| compound | space group | system | method | result | expt. |
|---|---|---|---|---|---|
| Rh₃Co₄Ru | Cm | - | hybrid DFT (HSE06) | average DOS within approximately ±0.2 eV of the Fermi level 0.455 states/eV per atom; spin polarization near E_F -37.76 %; highest spin magnetic moment among all atomic sites 2.290 μ_B | - |
| WNi₄Al₃ | I4/mmm | +2% [001] uniaxial strain | DFT (PBEsol) | average DOS within approximately ±0.2 eV of the Fermi level 0.565 states/eV per atom; ΔE vs. the undeformed cell 1.833 meV/atom; uniaxial tensile stress (negative in compression) 2.159 GPa | - |
| Au₂Zn | I4/mmm | - | DFT (r2SCAN) | average DOS within approximately ±0.2 eV of the Fermi level 0.246 states/eV per atom; mean Fermi velocity ⟨v_F⟩ 12.34 10⁵ m/s | - |
| Zr₂Si | I4/mcm | +1.5% [001] uniaxial strain | HSE12s | average DOS within approximately ±0.2 eV of the Fermi level 0.332 states/eV per atom | - |
| Pt₇Cu₄ | P1̄ | (0 1 0) facet, 9.2 Å slab | DFT (r2SCAN) | average DOS within approximately ±0.2 eV of the Fermi level 0.928 states/eV per atom | - |
| IrGa₂ | P6̄2m | - | DFT (r2SCAN) | average DOS within approximately ±0.2 eV of the Fermi level 0.285 states/eV per atom | - |
| PtPd₅ | P6̄m2 | (112̄0) facet, 4.1 Å slab | hybrid DFT (HSE06) | average DOS within approximately ±0.2 eV of the Fermi level 1.333 states/eV per atom | - |
| TaW₂Ti₄Nb₂ | C2/m | - | hybrid DFT (HSE06) | average DOS within approximately ±0.2 eV of the Fermi level 1.056 states/eV per atom | - |
| TiIr₅P | P4/mmm | - | hybrid DFT (HSE06) | average DOS within approximately ±0.2 eV of the Fermi level 0.338 states/eV per atom; Hill-averaged shear modulus G_H 174.0 GPa; polycrystalline Young's modulus (Hill) 442.4 GPa; elastic tensor component C11 519.6 GPa; elastic tensor component C12 248.6 GPa; elastic tensor component C13 199.2 GPa | - |
| ordered Hf₀.₈Zr₀.₂ | I4/m | - | r²SCAN+D3(BJ)+SOC | average DOS within approximately ±0.2 eV of the Fermi level 1.323 states/eV per atom | - |
| γ′-Ni₃Al | Pm3̄m | +1.6% (001) biaxial strain, out-of-plane dimension fixed | DFT (r2SCAN) | average DOS within approximately ±0.2 eV of the Fermi level 0.571 states/eV per atom; mean Fermi velocity ⟨v_F⟩ 3.076 10⁵ m/s; spin polarization near E_F -62.58 %; highest spin magnetic moment among all atomic sites 0.359 μ_B; ΔE vs. the undeformed cell 7.413 meV/atom; mean in-plane stress (negative in compression) 6.471 GPa | unstrained Ni3Al (cubic Cu3Au type (L1_2), Pm-3m): ordered moment 0.075 μB (for Ni, magnetisation) |
| Ca₃Ag₂Ge₄ | C2/m | - | DFT (r2SCAN) | average DOS within approximately ±0.2 eV of the Fermi level 0.376 states/eV per atom | - |
| LaRh₂B₂C | I4/mmm | - | r²SCAN+rVV10 | average DOS within approximately ±0.2 eV of the Fermi level 0.337 states/eV per atom | - |
| BaInSi2Ge | Imm2 | on the lattice of BaInGa2Ge | DFT (r2SCAN) | average DOS within approximately ±0.2 eV of the Fermi level 0.440 states/eV per atom; Drude plasma energy ħω_p averaged over directions 4.220 eV; bulk resistivity × MFP, directional mean 17.80 10⁻¹⁶ Ω m² | - |
| Pt2NiCu3 | I41/amd | (001) surface, 5.5 Å film | optPBE-vdW | average DOS within approximately ±0.2 eV of the Fermi level 0.993 states/eV per atom; spin polarization near E_F -54.36 %; highest spin magnetic moment among all atomic sites 0.584 μ_B | - |
| Co₅Pt₂ | C2/m | - | DFT (PBEsol) | average DOS within approximately ±0.2 eV of the Fermi level 1.014 states/eV per atom; spin polarization near E_F -68.44 %; highest spin magnetic moment among all atomic sites 1.773 μ_B | - |